Simulation summary

- AuZn₅ (space group P6̄2m, #189), at 2.5 GPa: PBEsol cell volume per atom 14.0 Å3/atom
- Ga4NSb2As (space group I-42m): r²SCAN cell volume per atom 22.0 Å3/atom
- silver tetracyanoborate (space group P4̄3m, #215), +0.8% uniaxial strain along [001]: HSE06 cell volume per atom 19.3 Å3/atom
- Rb4Np3PuSe8 (space group R-3m): r²SCAN+rVV10 cell volume per atom 31.9 Å3/atom
- PbTe (space group Pm-3m): PET-MAD-S 1.6 (machine-learned potential) cell volume per atom 31.9 Å3/atom; vs experiment: PbTe (Fm-3m): volume 33.60 Å³/atom (diffraction)
- ordered Sn₁.₅Si₁.₅Pb (space group P3m1, #156), +1% biaxial strain in the (10-10) plane: PET-MAD-S 1.6+D3(BJ) (machine-learned potential) cell volume per atom 30.8 Å3/atom
- Rb₃BiO₃ (space group P2₁3, #198): r²SCAN+rVV10 cell volume per atom 23.4 Å3/atom
- La₄Ir₂Br (space group R3̄m, #166): r²SCAN+rVV10 cell volume per atom 31.6 Å3/atom
- Ag₂SiSe₃ (space group P2₁/c, #14), -2.4% uniaxial strain along [010]: HSE06 cell volume per atom 24.8 Å3/atom
- C₉H₁₂OS₅ (space group P1̄, #2): r²SCAN+rVV10 cell volume per atom 10.9 Å3/atom
- SnI₂O₆F₂ (space group P2₁, #4): r²SCAN+rVV10 cell volume per atom 14.5 Å3/atom; vs experiment: volume 14.82 Å³/atom (293 K, diffraction)
- TiV2Sn (space group Ama2): r²SCAN cell volume per atom 15.9 Å3/atom
- Sc₄Si₃GeO₁₄ (space group P1, #1): rigid-ion Morse (force field) cell volume per atom 11.8 Å3/atom
- AgHg2InSe4 (space group I-42m): PBEsol cell volume per atom 28.1 Å3/atom
- RbSbF₅ (space group P1, #1): r²SCAN cell volume per atom 18.1 Å3/atom
- Li₃Mn₃VS₈ (space group R3̄m, #166): r²SCAN cell volume per atom 17.0 Å3/atom